Calculated properties

## VFe4Pt [F-43m]
r2SCAN results
site moments (V): -2.28 μB
site moments (Fe): 2.71 μB
site moments (Pt): 0.30 μB

## NaLiGeTeO6 [#146], -2% biaxial strain in the (0001) plane
HSE06 results
volume: 11.5 Å³/atom

## CsKGa2Pb2 [#99]
AM05 results
remark: doubtful
density of states within about 0.2 eV of the Fermi level: 0.360 states/eV per atom

## Na3PdSc3O8 [#166]
HSE06 results
theoretical least direct gap: 3.38 eV
theoretical band gap with spin-orbit coupling: 3.38 eV

## minrecordite CaZn(CO3)2, V_Ca center, in the growth that favours it most
r2SCAN with HSE06 band edges results
formation energy with Fermi level at valence band top (charge +2): 2.61 eV
formation energy with Fermi level at valence band top (charge 0): 4.58 eV
formation energy with Fermi level at valence band top (charge -1): 4.61 eV
formation energy with Fermi level at valence band top (charge -2): 6.65 eV

## GeS2 [I-42d], holmium replacing germanium, at the allowed chemical potentials that minimize its formation energy
r2SCAN with HSE06 band edges results
remark: further charges may be stable
formation energy with Fermi level in mid gap: 1.75 eV

## Am2Ti2O5S2 [#139]
r2SCAN results
shear modulus: 63.6 GPa
Young's modulus: 165 GPa
Poisson ratio: 0.30
density: 7.14 g/cm³
hydrostatic bulk modulus: 132 GPa
universal anisotropy index: 0.68

## TiReB [#63], (111) face
r2SCAN results
surface energy: 3.22 J/m2

## ilmenite magnesium titanium trioxide, Al_Ti center
r2SCAN with HSE06 band edges results
zero phonon line (electron capture at charge 0): 3.80 eV
relaxation energy (electron capture at charge 0): 1.24 eV
mean phonon energy (electron capture at charge 0): 61 meV
lower bound on the Huang Rhys factor (electron capture at charge 0): 20.3
classical barrier to nonradiative capture (electron capture at charge 0): 1.31 eV
emission peak if radiative (electron capture at charge 0): 2.56 eV

## Cu2Au6Al [Fmmm]
r2SCAN results
theoretical band gap: 0.00 eV

## CaLa2SnO [#123]
r2SCAN+rVV10 results
magnetisation: 0.057 T
spin polarisation at Fermi level: 17 %

## B20 RuGe [P213], -1% uniaxial strain along [001]
r2SCAN0 results
remark: doubtful
theoretical band gap: 1.32 eV
experimental value: unstrained RuGe (B20 cubic, P213): band gap 0.15 eV (ceramic, electrical resistivity)

## Bi2NiRuO6 [P21/c]
r2SCAN+U results
theoretical band gap: 0.73 eV

## PtSO4 (platinum(II) sulfate) [#82]
MACE-MPA-0 (machine-learned potential) results
lowest optical phonon at the zone centre (negative if imaginary): 119.9 cm⁻¹

## WSSe [#160], +1.5% biaxial strain in the (0001) plane
rev-vdW-DF2 results
lowest optical phonon at the zone centre (negative if imaginary): 197.4 cm⁻¹

## BaSc4Si5O17 [P21/m]
r2SCAN results
energy above hull: 0.0 meV/atom
cohesive energy: 6.74 eV/atom
density: 3.72 g/cm³

## HgAsP [Cm]
r2SCAN+rVV10 results
elastic constant (C44): 21.7 GPa
elastic constant (C55): 28.7 GPa
elastic constant (C66): 12.6 GPa
elastic constant (C15): 19.3 GPa
elastic constant (C25): -4.3 GPa
elastic constant (C35): 33.8 GPa

## Ba4Sr3O2(O2)5 [#139]
HSE06 results
theoretical band gap: 2.55 eV

## Cu(111)/X1 oxyorthosilicate-structured La2SiO5(−101)
r2SCAN+rVV10 results
remark: this method failed a lab check: a work of adhesion's change between two substrates
work of separation: 0.90 J/m²
work of adhesion (at most twice the metal's surface energy): 0.90 J/m²
contact angle: 121 degrees

## zircon-type hafnium(IV) silicate, V_O center
DD-RSH-CAM results
transition level above valence band (+2/+1): 4.08 eV
transition level below conduction band (+2/+1): 4.83 eV
transition level above valence band (+1/0): 4.27 eV
transition level below conduction band (+1/0): 4.65 eV

## Ag2ZnSiO4 [#7], CB electrons
r2SCAN + SOC results
remark: The undoped crystal's own electrons and holes change the coefficient by 10 μV/K or more up to 10¹⁸ per cm³ at 900 K, and the second set's often at heavier doping and lower temperature too. Those values hang on the gap, and on giving electrons and holes the same relaxation time. r2SCAN usually makes a gap too narrow. HSE06 gives these bands a gap of 2.18 eV
highest power factor over relaxation time (300 K): 2.4 ×10¹⁰ W/(m K² s)
highest power factor over relaxation time (600 K): 6.8 ×10¹⁰ W/(m K² s)
highest power factor over relaxation time (900 K): 12 ×10¹⁰ W/(m K² s)

## amorphous 40.5GeO2-40.5TiO2-19Ta2O5 (mol%)
r2SCAN with HSE06's shift results
remark: a learned potential made the glass
theoretical Tauc gap: 4.465 eV
refractive index at 633 nm: 2.000

## SbPS4 (antimony thiophosphate) [#2]
r2SCAN+rVV10 results
volume: 25.6 Å³/atom
experimental value: volume 25.58 Å³/atom (293 K, diffraction)

## monoclinic copper difluoride, at 300 K
r2SCAN results
frequency below which heat is carried (50%): 83 cm-1
frequency below which heat is carried (90%): 271 cm-1

## V2Si2O7 [#2]
r2SCAN+U with the gap of HSE06, with independent particles results
film's extinction coefficient k at 365 nm: 0.07
film's refractive index n at 365 nm: 2.00

## LaZnPO [P4/nmm], Li on Zn's site, in the growth that favours it most
r2SCAN with HSE06 band edges results
formation energy with Fermi level at valence band top (charge 0): 0.39 eV
formation energy with Fermi level at valence band top (charge -1): 0.41 eV

## Ag4Au4Te [I4/mmm]
r2SCAN results
volume: 18.5 Å³/atom

## CsTlFe2I8 [#147]
r2SCAN+U+rVV10 results
energy above hull: 58 meV/atom
density: 4.64 g/cm³
formation energy with spin-orbit coupling: -0.578 eV/atom

## HgTaSe2 [#187]
r2SCAN+rVV10 results
magnetic moment: 0.19 μB/atom

## Zn3(BO3)(PO4) [Cm]
r2SCAN results
elastic constant (C46): 10.8 GPa

## SnNbMoO6 [#102]
r2SCAN+U and HSE06 results
highest polar longitudinal frequency: 768 cm-1

## Sr2AgMoO6 [#14]
r2SCAN results
formation energy: -2.24 eV/atom